Calculated properties

Task: estimate the r2SCAN result for Pm15SbSe8O48 (P1, no. 1) (remark: 4f moments left out).
Answer: magnetic moment per atom 0.00 μB per atom

Task: estimate the r2SCAN result for V4PtGa3 (P-4m2, no. 115).
Answer: magnetic moment per atom 0.00 μB per atom

Q: What does r2SCAN give for Ag2MgGaS4 (I-4)?
A: The magnetic moment per atom is 0.07 μB per atom.

Task: estimate the r2SCAN+rVV10 result for KEuS2 (R-3m, no. 166).
Answer: magnetic moment per atom 1.50 μB per atom

Q: What does HSE06 give for YAlSe3 (Pm, no. 6)?
A: The magnetic moment per atom is 0.00 μB per atom.

Task: estimate the r2SCAN result for Mn2FeZnC (P4/mmm).
Answer: magnetic moment per atom 0.00 μB per atom

Task: estimate the PBEsol result for the UPAs (100) surface (P4/nmm, no. 129) (7.6 Å thick film).
Answer: magnetic moment per atom 0.31 μB per atom

Task: estimate the vdW-DF2 result for LiFe2IO6 (R3, no. 146).
Answer: magnetic moment per atom 0.00 μB per atom

Task: estimate the r2SCAN+U result for pyroxene SrCoGe2O6.
Answer: magnetic moment per atom 0.00 μB per atom

Experimentally, MnSn(BO3)2 (R-3) has a saturation moment per atom of 0.502 μB (powder, in a saturating field, 1.8 K, saturation magnetization in fields up to 14 T).
Q: What does r2SCAN+U give for MnSn(BO3)2 (R-3)?
A: The magnetic moment per atom is 0.00 μB per atom.

Task: estimate the r2SCAN+U result for Ba2Cu2FeO6 (R-3m, no. 166).
Answer: magnetic moment per atom 0.18 μB per atom

Task: estimate the r2SCAN result for H3P7O9 (P1, no. 1).
Answer: magnetic moment per atom 0.00 μB per atom

Task: estimate the r2SCAN result for Ti6IrGa3 (P21/m).
Answer: magnetic moment per atom 0.02 μB per atom

Task: estimate the r2SCAN result for Mn2Co4GeSb (P4/mmm).
Answer: magnetic moment per atom 1.38 μB per atom

Q: What does r2SCAN give for Sc5Sn2 (C2/c, no. 15)?
A: The magnetic moment per atom is 0.28 μB per atom.

Q: What does r2SCAN give for LaEuGa3O7 (Cmm2, no. 35)?
A: The magnetic moment per atom is 0.58 μB per atom.